DFT results

Q: What does DFT-PBE give for B2 IrAl (Pm-3m) (at 10 GPa)?
A: The average linear thermal expansion coefficient at room temperature is 6.756 ×10⁻⁶ K⁻¹, the Grüneisen coefficient at a temperature of 300 K is 1.987, the molar heat capacity at constant pressure and 300 K is 45.02 J/(mol K) and the S(298.15 K) is 53.18 J/(mol K).

Task: estimate the PET-MAD, harmonic (on a structure that the potential relaxed and DFT didn't) result for Ca2CdS3 (P-3m1).
Answer: first phononic band gap edge ratio from a machine-learned interatomic potential (upper/lower, 1 when there is no gap) 1, ZPE (MLIP) 33.9 meV per atom, vibrational entropy at 298 K from a machine-learning potential 187.8 J/(mol K) and harmonic heat capacity at 298 K by a learned potential 139.2 J/(mol K)

Task: estimate the PET-MAD corrected by r²SCAN, by thermodynamic integration result for D023 titanium trialuminide (TiAl3) (I4/mmm).
Answer: Tm 1860 K, latent heat of melting from a potential corrected by density functional theory 131.6 kJ/mol and ΔV/V on melting (DFT-corrected MLIP) 11.2 %
As measured, TiAl3 (tI8, I4/mmm) has a melting point of 1666 K.

Task: estimate the DFT-PBEsol result for TiRe (Pm-3m).
Answer: average linear thermal expansion coefficient at room temperature 6.249 ×10⁻⁶ K⁻¹, Grüneisen coefficient at a temperature of 300 K 1.768, molar heat capacity at constant pressure and 300 K 47.24 J/(mol K) and S(298.15 K) 59.06 J/(mol K)

Q: What does PET-OMAD-S (machine-learned potential) give for ordered Ge0.125Si0.875 (R3m)?
A: The S(298.15 K) is 21.38 J/(mol K).

Q: What does PET-OMAD-S (machine-learned potential) give for BaSrMo2O8 (I-4)?
A: The average linear thermal expansion coefficient at room temperature is 13.55 ×10⁻⁶ K⁻¹, the Grüneisen coefficient at a temperature of 300 K is 1.232, the molar heat capacity at constant pressure and 300 K is 236.6 J/(mol K) and the S(298.15 K) is 292.8 J/(mol K).

Task: estimate the PET-OMAD-S (machine-learned potential) result for ordered Ta0.5Nb0.5Ir3 (Fm-3m).
Answer: average linear thermal expansion coefficient at room temperature 6.034 ×10⁻⁶ K⁻¹, Grüneisen coefficient at a temperature of 300 K 2.099, molar heat capacity at constant pressure and 300 K 96.44 J/(mol K) and S(298.15 K) 136.52 J/(mol K)

Q: What does r²SCAN, quasi-harmonic to first order, at constant pressure, with the electrons' part, if any give for Sc3Be8P8 (P-3m1)?
A: The CP (r²SCAN, T = 300 K) is 382 J/(mol K).

Q: What does PET-OMAD-S (machine-learned potential) give for zincblende beryllium selenide (BeSe) (F-43m)?
A: The average linear thermal expansion coefficient at room temperature is 7.075 ×10⁻⁶ K⁻¹, the Grüneisen coefficient at a temperature of 300 K is 0.830, the molar heat capacity at constant pressure and 300 K is 39.66 J/(mol K) and the S(298.15 K) is 43.80 J/(mol K).

Q: What does PBEsol, harmonic give for Tl2PdSnSe4 (I4/mcm) (element: Tl)?
A: The ratio of upper to lower edge frequency of the lowest phonon band gap (PBEsol, 1 if no gap) is 1.08, the E_ZPE from PBEsol phonons is 20.1 meV per atom, the S_vib (298 K, PBEsol) is 387.2 J/(mol K), the PBEsol thallium phonon band center is 39 cm⁻¹, the mean force constant of Tl (PBEsol) is 22 N/m and the 1D u_rms (Tl, 0 K, PBEsol) is 0.0507 Å.

Q: What does PBEsol, quasi-harmonic to first order, at constant pressure, with the electrons' part, if any give for LaRuSi3 (I4mm)?
A: The molar heat capacity Cp at room temperature using the PBEsol functional is 114.5 J/(mol K).

Q: What does DFT-PBEsol give for Mg3ZnSe4 (P-43m)?
A: The one-third of the trace of the high-frequency dielectric tensor is 5.298, the average linear thermal expansion coefficient at room temperature is 5.190 ×10⁻⁶ K⁻¹, the Grüneisen coefficient at a temperature of 300 K is 0.528, the molar heat capacity at constant pressure and 300 K is 185.60 J/(mol K), the S(298.15 K) is 272.24 J/(mol K) and the mean long-wavelength refractive index is 2.302.

Q: What does PBEsol, quasi-harmonic to first order, at constant pressure, with the electrons' part, if any give for ScB2C2 (Pbam)?
A: The molar heat capacity Cp at room temperature using the PBEsol functional is 67.5 J/(mol K).

Task: estimate the PBEsol, quasi-harmonic to first order, at constant pressure result for Ho3MgC (Pm-3m).
Answer: molar heat capacity Cp at room temperature using the PBEsol functional 121.5 J/(mol K)

Q: What does PET-OMat, quasi-harmonic to first order, at constant pressure (on a structure that the potential relaxed and DFT didn't) give for elpasolite Cs2KVF6?
A: The Cp at room temperature (MLIP) is 235 J/(mol K).

Task: estimate the DFT-PBEsol result for FeSi-type osmium monosilicide (OsSi).
Answer: lowest optical-branch frequency at the BZ center (negative for an imaginary mode) 119.1 cm⁻¹, average linear thermal expansion coefficient at room temperature 4.375 ×10⁻⁶ K⁻¹, Grüneisen coefficient at a temperature of 300 K 1.150, molar heat capacity at constant pressure and 300 K 43.28 J/(mol K) and S(298.15 K) 50.60 J/(mol K)

Task: estimate the PBEsol, harmonic result for RbLu2ScO5 (P-6m2).
Answer: ratio of upper to lower edge frequency of the lowest phonon band gap (PBEsol, 1 if no gap) 1.03, E_ZPE from PBEsol phonons 54.2 meV per atom and S_vib (298 K, PBEsol) 218.7 J/(mol K)

Q: What does PBEsol, harmonic give for SrAgAs (P63/mmc) (element: Sr)?
A: The ratio of upper to lower edge frequency of the lowest phonon band gap (PBEsol, 1 if no gap) is 1.11, the E_ZPE from PBEsol phonons is 21.1 meV per atom, the S_vib (298 K, PBEsol) is 128.1 J/(mol K), the PBEsol strontium phonon band center is 104 cm⁻¹, the mean force constant of Sr (PBEsol) is 60 N/m and the 1D u_rms (Sr, 0 K, PBEsol) is 0.045 Å.

Task: estimate the a learned potential, harmonic, at constant volume, on a structure that the potential relaxed and DFT didn't result for GeP (P4/mmm).
Answer: harmonic heat capacity at 298 K by a learned potential 45.6 J/(mol K)
In the lab, GeP (C2/m) shows a heat capacity of 44.36 J/(mol K) (298.15 K, low-temperature calorimetry).

Task: estimate the a learned potential, harmonic, at constant volume, on a structure that the potential relaxed and DFT didn't result for RbAu3S2 (P-3m1) (element: Rb).
Answer: harmonic heat capacity at 298 K by a learned potential 140.4 J/(mol K)

Q: What does r²SCAN+rVV10, harmonic, at constant volume give for Ti2CF2 (P-3m1)?
A: The harmonic heat capacity CV at 298 K (r2SCAN) is 96.0 J/(mol K).

Q: What does PET-OMAD-S (machine-learned potential) give for gallium antimonide-I (GaSb)?
A: The average linear thermal expansion coefficient at room temperature is 6.760 ×10⁻⁶ K⁻¹, the Grüneisen coefficient at a temperature of 300 K is 0.699, the molar heat capacity at constant pressure and 300 K is 47.88 J/(mol K) and the S(298.15 K) is 78.62 J/(mol K).
As measured, it has a linear thermal expansion coefficient of 6.9 10⁻⁶/K (zincblende, 300 K), a Grüneisen parameter of 0.75 (high-temperature value, thermal expansion), a heat capacity of 11.6 cal/(mol K) (298 K, calorimetry) and a standard entropy of 75 J/(mol K) (zincblende, 298 K).

Q: What does DFT (LDA) give for rocksalt scandium arsenide (ScAs)?
A: The average linear thermal expansion coefficient at room temperature is 9.829 ×10⁻⁶ K⁻¹, the Grüneisen coefficient at a temperature of 300 K is 1.472, the molar heat capacity at constant pressure and 300 K is 46.94 J/(mol K) and the S(298.15 K) is 57.78 J/(mol K).

Q: What does PET-OMAD-S (machine-learned potential) give for wurtzite ZnO (P63mc) (at 12 GPa)?
A: The lowest optical-branch frequency at the BZ center (negative for an imaginary mode) is 67.78 cm⁻¹, the average linear thermal expansion coefficient at room temperature is -1.564 ×10⁻⁶ K⁻¹, the Grüneisen coefficient at a temperature of 300 K is -0.314, the molar heat capacity at constant pressure and 300 K is 38.76 J/(mol K) and the S(298.15 K) is 45.26 J/(mol K).
Measurements on ZnO (P63mc) at ambient pressure find a Grüneisen parameter of 0.81. Measurements on ZnO (hexagonal, P63mc) at ambient pressure find a linear thermal expansion coefficient of 5.9 10⁻⁶/K (298 to 773 K). Measurements on ZnO (zincite, P63mc) at ambient pressure find a heat capacity of 40.25 J/(mol K) (298 K) and a standard entropy of 43.64 J/(mol K) (298 K).

Q: What does DFT-PBEsol give for delafossite silver indium oxide (AgInO2) (R-3m)?
A: The S(298.15 K) is 106.12 J/(mol K).

Task: estimate the self-consistent phonons (a learned potential corrected by r²SCAN, on DFT's structure as the potential relaxed it when warm) result for stannite copper zinc germanium sulfide (Cu2ZnGeS4) (I-42m).
Answer: dynamical stabilization temperature (SCPH, r2SCAN-corrected potential) 0.0 K, lowest static phonon frequency among unit-cell-doubling modes at room temperature from SCPH using an r²SCAN-corrected interatomic potential 60 cm⁻¹, lowest static optical phonon frequency at Γ (SCPH, r²SCAN-corrected potential, 300 K) 79 cm⁻¹, SCPH static frequency of the lowest Γ-point optical mode (if polar) at room temperature with an r2SCAN-corrected MLIP 79 cm⁻¹, SCPH lowest static phonon frequency of the superlattice at room temperature with an interatomic potential corrected to the r2SCAN level 45 cm⁻¹ and SCPH phonon entropy Sph(300 K) from an ML potential with an r²SCAN correction 239.2 J/(mol K)

Q: What does PET-OMAD-S (machine-learned potential) give for scheelite-type strontium molybdate (SrMoO4)?
A: The average linear thermal expansion coefficient at room temperature is 12.60 ×10⁻⁶ K⁻¹, the Grüneisen coefficient at a temperature of 300 K is 1.165, the molar heat capacity at constant pressure and 300 K is 117.24 J/(mol K) and the S(298.15 K) is 138.18 J/(mol K).
In experiments on it, the linear thermal expansion coefficient is 11.5 10⁻⁶/K (powder, 298 to 1273 K, high-temperature X-ray diffraction), the Grüneisen parameter is 0.995 (298 K, Hill average from single-crystal elastic constants, ultrasonic pulse), the heat capacity is 116.2 J/(mol K) (300 K) and the standard entropy is 136.6 J/(mol K) (298.15 K, low-temperature calorimetry).

Task: estimate the PBEsol, harmonic result for HoLuS3 (R3).
Answer: ratio of upper to lower edge frequency of the lowest phonon band gap (PBEsol, 1 if no gap) 1.06, E_ZPE from PBEsol phonons 33.8 meV per atom and S_vib (298 K, PBEsol) 165.0 J/(mol K)

Q: What does DFT-PBEsol give for ferroelectric lithium tantalate (LiTaO3)?
A: The average linear thermal expansion coefficient at room temperature is 10.99 ×10⁻⁶ K⁻¹, the α⊥c(300 K) is 15.60 ×10⁻⁶ K⁻¹, the linear thermal expansivity along c at room temperature is 1.768 ×10⁻⁶ K⁻¹, the Grüneisen coefficient at a temperature of 300 K is 1.427, the molar heat capacity at constant pressure and 300 K is 96.40 J/(mol K) and the S(298.15 K) is 91.85 J/(mol K).
Experimentally, it has a linear thermal expansion coefficient of 16.2 10⁻⁶/K (single crystal, along a), a linear thermal expansion coefficient of 16.1 10⁻⁶/K (single crystal, in the basal plane, 298 K), a linear thermal expansion coefficient of 4.1 10⁻⁶/K (single crystal, along c), a heat capacity of 100 J/(mol K) (298 K) and a standard entropy of 90 J/(mol K) (hexagonal, 298 K).

Q: What does PBEsol, quasi-harmonic to first order, at constant pressure, with the electrons' part, if any give for ErMgTl (P-62m)?
A: The molar heat capacity Cp at room temperature using the PBEsol functional is 74.1 J/(mol K).

Task: estimate the PET-OMat corrected by r²SCAN, by thermodynamic integration result for ScMgNiSb2 (R3m).
Answer: Tm 1215 K, latent heat of melting from a potential corrected by density functional theory 108.5 kJ/mol and ΔV/V on melting (DFT-corrected MLIP) 3.6 %

Q: What does harmonic phonons (r²SCAN+U, with PBEsol+U's Born charges) give for LiNiO2 (C2/m)?
A: The ratio of upper to lower edge of the lowest phonon band gap (r2SCAN+U, 1 if no gap) is 1, the E_ZPE (r²SCAN+U) is 71.2 meV per atom, the S_vib (298 K, r2SCAN+U) is 60.4 J/(mol K) and the harmonic lattice specific heat at T = 298 K at the r²SCAN+U level is 74.8 J/(mol K).